DFT results

Calculations on A-site-ordered BaYMn2O6 [No. 12] with PBEsol+DMFT at 600 K yield a minimum of the magnetic-ion character at the VBM and at the CBM (DMFT, 0 if gapless or if the gap is set by a wide band) of 0.0 % and a mean long-time local moment on manganese in dynamical mean-field theory of 3.4 μ_B. Calculations on rhombohedral ordered Mg0.5Zn0.5O [No. 166] with DFT-r2SCAN yield a largest principal effective mass of holes of 33.857 m_e and an energy separation to the next band at the valence band maximum of 0.00 eV. Calculations on cubic Co3NiAl4 [No. 229] with DFT-PBEsol yield a theoretical VBM–CBM gap of 0.00 eV. With DFT-HSE06, we obtain for rhombohedral NaAu(CN)2 [No. 166] a theoretical E_g^dir of 3.21 eV and a theoretical electronic band gap E_g with SOC included of 2.95 eV. Experimentally, PbSe (Fm-3m) has a volume of 28.45 Å³/atom (120 K, diffraction). With SCAN, we obtain for rock-salt PbSe [Fm-3m] a volume per atom of 29.1 Å³/atom. With DFT-PBEsol, we obtain for hexagonal AlHfC2 [No. 187] a ΔE_f of 0.02 eV per atom. With DFT-r2SCAN, we obtain for cubic GdAu3 [No. 221] a shear modulus G of 15 GPa and an E of 43 GPa. With G0W0 from r2SCAN, we obtain for Cs2HBr [R-3m] a theoretical direct–fundamental quasiparticle gap difference (G₀W₀, electron–hole interaction neglected) of 0.14 eV. Experiment gives Sr2CoO3F (alloy, I4/mmm) an ordered moment of 3.18 μB (for Co, 3 K, neutron powder diffraction). With DFT-r2SCAN, we obtain for tetragonal Sr2CoO3F [No. 129] a site magnetic moment (max.) of 2.70 μ_B, a magnetisation μ_0M of 0.00 T and an energy change from FM to the most stable non-FM ordering of -71 meV per magnetic atom. Calculations on hexagonal Sc2CO [No. 187] with SevenNet-l3i5 (machine-learned potential) yield a volume per atom of 14.2 Å³/atom. With DFT-HSE06, we obtain for tetragonal LiMn2AsS [No. 129] a theoretical E_g^dir of 2.18 eV. With DFT-r2SCAN, we obtain for GeNb3Se6 [P63/mcm] a ΔE_f of -0.88 eV per atom.